a-In–Zn–Sn–Ge–O (11.7 at.% In, 11.3 at.% Zn, 10.5 at.% Sn, 5.5 at.% Ge and 60.9 at.% O); r²SCAN+rVV10 (remark: a learned potential made the glass); vibrational entropy S_vib at room temperature: 2.57 k_B per atom; zero-point vibrational energy: 65.0 meV per atom
Ti2Pt9Sb [P4/mmm]; r²SCAN; energy above the ground-state hull: 52 meV per atom; E_coh per atom: 5.91 eV per atom; Fermi-level density of states: 0.59 per eV per atom; bare Sommerfeld coefficient: 16.8 mJ/(mol K²); crystallographic density D_x: 17.48 g/cm3; heat of formation with spin-orbit effects included: -0.632 eV per atom
V5Fe [P4/mmm]; PBEsol+DMFT; γ_el: 19.020 mJ/(mol K²)
TiTa3Zr2N6 [R32]; PBEsol+DMFT; γ_el: 11.70 mJ/(mol K²)
C40 TaGe2; r²SCAN; Cv (T = 50 K): 19.2 J/(mol K); Cv (T = 100 K): 47.7 J/(mol K); Cv (T = 200 K): 66.0 J/(mol K); Cv (T = 298 K): 70.8 J/(mol K); Cv (T = 600 K): 73.8 J/(mol K); Cv (T = 1000 K): 74.4 J/(mol K)
chalcopyrite MgSiAs2 [I-42d]; GGA-PBEsol; direction-averaged CLTE at room temperature: 2.882 10⁻⁶/K; average Grüneisen parameter at room temperature: 0.337; C_p(300 K): 89.12 J/(mol K); standard entropy at 298.15 K: 118.96 J/(mol K)
HgC3NH4Cl2 [P-1]; r²SCAN+rVV10; lattice vibrational entropy at 50 K: 41 J/(mol K); lattice vibrational entropy at 100 K: 90 J/(mol K); lattice vibrational entropy at 200 K: 162 J/(mol K); lattice vibrational entropy at 298 K: 213 J/(mol K); lattice vibrational entropy at 600 K: 328 J/(mol K); lattice vibrational entropy at 1000 K: 434 J/(mol K)
MgNb2Si2 [P4/mbm]; PBEsol+DMFT; γ_el: 8.665 mJ/(mol K²)
La6AsP2Te3 [C2/m]; r²SCAN+rVV10; energy above the ground-state hull: 0.0 meV per atom; E_coh per atom: 5.50 eV per atom; Fermi-level density of states: 0.43 per eV per atom; bare Sommerfeld coefficient: 12.1 mJ/(mol K²); crystallographic density D_x: 6.07 g/cm3; heat of formation with spin-orbit effects included: -1.910 eV per atom
a-In–Sn–Mg–O (26.1 at.% In, 7.9 at.% Sn, 5.5 at.% Mg and 60.5 at.% O); r²SCAN+rVV10 (remark: a learned potential made the glass); vibrational entropy S_vib at room temperature: 2.55 k_B per atom; zero-point vibrational energy: 63.1 meV per atom
Sr3Pt8Ge [R3m]; r²SCAN; energy above the ground-state hull: 88 meV per atom; E_coh per atom: 5.31 eV per atom; Fermi-level density of states: 0.56 per eV per atom; bare Sommerfeld coefficient: 15.8 mJ/(mol K²); crystallographic density D_x: 13.3 g/cm3; heat of formation with spin-orbit effects included: -0.716 eV per atom
Yb2Os2O7 [Imma]; r²SCAN; energy above the ground-state hull: 46 meV per atom; E_coh per atom: 5.80 eV per atom; Fermi-level density of states: 0.83 per eV per atom; bare Sommerfeld coefficient: 21.6 mJ/(mol K²); crystallographic density D_x: 10.6 g/cm3; heat of formation with spin-orbit effects included: -2.165 eV per atom
Sc2S3 [C2/c]; GGA-PBEsol; frequency of the lowest Γ-point optical mode (negative values denote imaginary frequencies): 107.6 cm⁻¹; direction-averaged CLTE at room temperature: 10.63 10⁻⁶/K; average Grüneisen parameter at room temperature: 1.120; C_p(300 K): 113.35 J/(mol K); standard entropy at 298.15 K: 130.70 J/(mol K) [experiment: Sc2S3 (Fddd): standard entropy 29.5 cal/(mol K) (298 K)]
Ti2SiGe [P21/c], 2 + 2 superlattice; PBEsol+DMFT; γ_el: 2.416 mJ/(mol K²)
double perovskite La2MgGeO6; a learned potential, harmonic, on a structure that the potential relaxed and DFT didn't; upper-to-lower edge frequency ratio of the lowest phonon band gap (machine-learning potential, 1 if no gap): 1.01; ZPE (MLIP): 65.9 meV per atom; S_vib (298 K, MLIP): 195 J/(mol K)
Ag6Au5Bi [Cmmm]; r²SCAN; energy above the ground-state hull: 51 meV per atom; E_coh per atom: 3.07 eV per atom; Fermi-level density of states: 0.28 per eV per atom; bare Sommerfeld coefficient: 8.0 mJ/(mol K²); crystallographic density D_x: 13.86 g/cm3; heat of formation with spin-orbit effects included: -0.005 eV per atom
Ba2PdSi [Amm2]; r²SCAN; energy above the ground-state hull: 48 meV per atom; E_coh per atom: 3.79 eV per atom; Fermi-level density of states: 0.46 per eV per atom; bare Sommerfeld coefficient: 4.28 mJ/(mol K²); crystallographic density D_x: 5.33 g/cm3
RhPd3Cu12 [P4/mmm]; r²SCAN; energy above the ground-state hull: 15 meV per atom; E_coh per atom: 4.09 eV per atom; Fermi-level density of states: 0.49 per eV per atom; bare Sommerfeld coefficient: 18.6 mJ/(mol K²); crystallographic density D_x: 9.98 g/cm3
Ca2PtCu [P21/m]; r²SCAN; energy above the ground-state hull: 9 meV per atom; E_coh per atom: 4.06 eV per atom; Fermi-level density of states: 0.33 per eV per atom; bare Sommerfeld coefficient: 3.12 mJ/(mol K²); crystallographic density D_x: 6.09 g/cm3; heat of formation with spin-orbit effects included: -0.595 eV per atom
BeCdGe2P4 [I-4]; r²SCAN; Cv (T = 50 K): 36.0 J/(mol K); Cv (T = 100 K): 80.8 J/(mol K); Cv (T = 200 K): 142.4 J/(mol K); Cv (T = 298 K): 168.8 J/(mol K); Cv (T = 600 K): 191.2 J/(mol K); Cv (T = 1000 K): 196.0 J/(mol K)
AuTaO4 [P21/c]; PET-MAD, harmonic, on a structure that the potential relaxed and DFT didn't; upper-to-lower edge frequency ratio of the lowest phonon band gap (machine-learning potential, 1 if no gap): 1.15; ZPE (MLIP): 65.9 meV per atom; S_vib (298 K, MLIP): 126.0 J/(mol K)
NbIr(001) surface [P21/m], 9.8 Å film; PBEsol+DMFT; γ_el: 4.104 mJ/(mol K²)
EuAmZr2O7 [Imma]; r²SCAN; energy above the ground-state hull: 0.0 meV per atom; E_coh per atom: 6.79 eV per atom; Fermi-level density of states: 0.56 per eV per atom; bare Sommerfeld coefficient: 14.5 mJ/(mol K²); crystallographic density D_x: 7.62 g/cm3; heat of formation with spin-orbit effects included: -3.564 eV per atom
MgNiRhSb [F-43m]; r²SCAN; energy above the ground-state hull: 143 meV per atom; E_coh per atom: 3.93 eV per atom; Fermi-level density of states: 0.60 per eV per atom; bare Sommerfeld coefficient: 5.68 mJ/(mol K²); crystallographic density D_x: 8.47 g/cm3; heat of formation with spin-orbit effects included: -0.334 eV per atom
Ti6IrBi [Pm-3]; r²SCAN; energy above the ground-state hull: 28 meV per atom; E_coh per atom: 5.06 eV per atom; Fermi-level density of states: 1.05 per eV per atom; bare Sommerfeld coefficient: 19.84 mJ/(mol K²); crystallographic density D_x: 8.44 g/cm3; heat of formation with spin-orbit effects included: -0.363 eV per atom
AlB2-type CrB2; PBEsol+DMFT; γ_el: 13.155 mJ/(mol K²) [experiment: Sommerfeld coefficient 12.99 mJ/(mol K²) (at a low temperature, from the heat capacity, on a single crystal)]
Ti6NbRh5 [Immm]; r²SCAN; energy above the ground-state hull: 0.0 meV per atom; E_coh per atom: 5.87 eV per atom; Fermi-level density of states: 0.59 per eV per atom; bare Sommerfeld coefficient: 16.8 mJ/(mol K²); crystallographic density D_x: 8.27 g/cm3
Rh2Ni(001) surface [Pmmn], 15.5 Å film; PBEsol+DMFT; γ_el: 23.661 mJ/(mol K²)
RbNiN2 [P4/mmm]; r²SCAN, harmonic; first phonon band gap edge ratio from r2SCAN (upper/lower, 1 when there is no gap): 1.54; vibrational zero-point energy at the r²SCAN level: 69.2 meV per atom; r2SCAN vibrational entropy at 298 K: 122.0 J/(mol K)
Ti4SnBi [C2/m]; r²SCAN; energy above the ground-state hull: 55 meV per atom; E_coh per atom: 4.31 eV per atom; Fermi-level density of states: 0.61 per eV per atom; bare Sommerfeld coefficient: 8.64 mJ/(mol K²); crystallographic density D_x: 7.64 g/cm3; heat of formation with spin-orbit effects included: -0.244 eV per atom
ZnSnP2 [P-4m2]; r²SCAN; Cv (T = 50 K): 24.4 J/(mol K); Cv (T = 100 K): 50.0 J/(mol K); Cv (T = 200 K): 78.8 J/(mol K); Cv (T = 298 K): 89.2 J/(mol K); Cv (T = 600 K): 96.8 J/(mol K); Cv (T = 1000 K): 98.8 J/(mol K)
Zn(H2PO2)2 [Pmma]; r²SCAN+rVV10; Cv (T = 50 K): 33 J/(mol K); Cv (T = 100 K): 74 J/(mol K); Cv (T = 200 K): 117 J/(mol K); Cv (T = 298 K): 145 J/(mol K); Cv (T = 600 K): 202 J/(mol K); Cv (T = 1000 K): 236 J/(mol K)